Computed values

According to r²SCAN, MnIrZn2 in Fm-3m has a volume per atom of 13.7 Å³/atom. According to r²SCAN, PdZrF6 in R-3 has a shortest Zr–F bond length of 2.02 Å and a shortest Pd–F bond length of 2.17 Å. According to r2SCAN+U, ordered W0.5Mo0.5F3 in R-3 (calculated at 600 K) has a lattice thermal conductivity along the a axis within a single 100 nm grain of 2.4 W/m·K, a b-axis κ_ph within one 100 nm crystallite of 2.4 W/m·K and a c-axis κ_ph within one 100 nm crystallite of 3.7 W/m·K. According to r2SCAN+rVV10 shifted to the HSE06 gap, Cs2ThCl8 in C2/m has a refractive index along the b axis at 589 nm of 1.63, a refractive index at 589 nm for light polarized at 14° to a of 1.66 and a n (λ = 589 nm, E at 36° to c) of 1.92. At the r²SCAN level, YScRuPt in F-43m shows a D(E_F) of 0.34 per eV per atom. At the r²SCAN level, LaNi2Cu in R-3m shows a R(450 nm) of 55 %, a R(550 nm) of 55 %, a R(633 nm) of 58 % and a R(650 nm) of 59 %. According to r2SCAN+rVV10 shifted to the HSE06 gap, SrCaCdBiAs in Cmc21 has an a-axis refractive index at 589 nm of 3.81, a refractive index along the b axis at 589 nm of 4.33 and a real part of the refractive index for E ∥ c at 589 nm of 3.86. At the GGA-PBEsol level, ordered ZnS0.6Se0.2Te0.2 in R3m (remark: doubtful: the gap is so narrow that the bands may be inverted) shows an electron band mass of 0.11 m0. According to r2SCAN+rVV10, tetragonal PbTiO3(100) with a SrPd5(10-10) overlayer (remark: this method failed a lab check: work of separation) has a work of separation per unit area of 1.44 J/m2. According to r²SCAN, ScMgPt2 in Fm-3m has a shear modulus of elasticity of 28 GPa and a Young's modulus of elasticity of 78 GPa. According to HISS, RuRh in Pmmn has an average DOS within approximately ±0.2 eV of the Fermi level of 0.739 states/eV per atom and a Fermi velocity averaged over the Fermi surface of 6.662 10⁵ m/s. Measurements on RbSH (R-3m) find a formation enthalpy of -62.4 kcal/mol, or -0.902 eV/atom (298 K). According to r²SCAN, RbSH in P21/m has an E_form of -0.91 eV/atom. At the r2SCAN+D3(BJ) level, Au substituting for Pt (site 2 of 5) in Ti5Pt5Ge3Si2 in R3m (20% Au) shows a net spin magnetisation per cell of 1 μ_B and a highest spin moment of any atom of 0.778 μ_B. According to GGA-PBEsol, SrCaPtAu in F-43m has a bulk modulus B of 60 GPa. Experiment gives SrSi2 (P4332) a band gap of 0.04 eV (polycrystal, electrical transport). According to HSE06, SrSi2 in Pnma has a calculated energy band gap of 1.05 eV. According to HSE06, CaB2C6 in Fmm2 has a bulk modulus calculated with the HSE06 hybrid functional of 140 GPa, a G_HSE06 of 89 GPa and a Young's modulus calculated with HSE06 of 221 GPa. According to r²SCAN, SrCa6Rh in C2/c has an elastic constant C44 of 10.3 GPa, an elastic constant C55 of 9.6 GPa, an elastic constant C66 of 8.7 GPa, an elastic constant C15 of -2.8 GPa, an elastic constant C25 of 0.6 GPa and an elastic constant C35 of 2.9 GPa. According to r2SCAN+rVV10, CaPSe3 in bilayer form has a k_n of 37.6 GPa/nm, a tangential stiffness of 13.8 GPa/nm and an interlayer gap d_gap (nucleus to nucleus) of 3.222 Å. At the PET-MAD-S 1.6 (machine-learned potential) level, Lu3O4At in P4/mmm shows a volume per atom of 17.3 Å³/atom. At the HSEsol level, ordered In0.5Al0.5Sb in P-4m2 shows an E_form of -0.22 eV/atom. According to r2SCAN+rVV10, PdSe(100) with an InSe(0001) [P-6m2] overlayer has a work of separation per unit area of 0.32 J/m2, a shortest interatomic distance across the interface of 2.71 Å and a dipole-induced potential shift at the interface of -0.46 eV. At the r2SCAN+rVV10 level, LaSeF(10-10) with a Pd3Te2(110) overlayer (remark: this method failed a lab check: work of separation) shows a work of separation per unit area of 0.441 J/m2. At the r2SCAN + spin-orbit coupling level, conduction-band electrons in alpha-HoSF shows a Seebeck coefficient at 600 K and a carrier concentration of 1e+18 cm⁻³ of -475 uV/K, a Seebeck coefficient at 600 K and a carrier concentration of 1e+19 cm⁻³ of -280 uV/K and a Seebeck coefficient at 600 K and a carrier concentration of 1e+20 cm⁻³ of -110 uV/K. At the r²SCAN level, Ca2LaAu2 in Pmmn shows a Re(ε) at 633 nm of -10 and an imaginary part of the dielectric function at 633 nm of 14. At the GGA-PBEsol level, SrNa2S2 in I4/mmm shows an electron band mass of 0.24 m0. At the r²SCAN level, RaRhF5 in Immm shows a number of 4d electrons per rhodium atom in filled states of 7.1, a VBM-referenced center of mass of the occupied Rh 4d partial DOS of -2.09 eV, a number of 2p electrons per fluorine atom in filled states of 5.6 and a VBM-referenced center of mass of the occupied F 2p partial DOS of -4.05 eV. According to r²SCAN, ScIrGa4Al in P4/mmm has an E_form of -0.55 eV/atom. According to r2SCAN+rVV10 shifted to the HSE06 gap, TiSnS3 in Pnma has an a-axis refractive index at 589 nm of 4.15, a refractive index along the b axis at 589 nm of 4.22 and a real part of the refractive index for E ∥ c at 589 nm of 3.92. According to r2SCAN+rVV10, non-crystalline Zr34.8Ba3.9O36.8N24.5 (remark: a learned potential made the glass; this method failed its lab check; its conductivities tend to be low) has a thermal conductivity (Allen-Feldman, 600 K) of 1.03 W/m·K. According to r²SCAN, KSbB2O6 in Cc (calculated at 300 K) has an isochoric heat capacity per unit volume of 2.14 MJ/(m³ K). According to HSE06, Na2TlScBr6 in R3 has a calculated minimum vertical gap between the valence and conduction bands of 4.08 eV, a calculated E_g (with SOC) of 3.88 eV and a calculated spin-orbit-corrected direct band-gap energy of 3.96 eV. As measured, S (Fddd) at ambient pressure has a volume of 25.76 Å³/atom (298 K, diffraction). At the vdW-DF2 level, S in C2/m (pressure: 6 GPa) shows a volume per atom of 21.1 Å³/atom.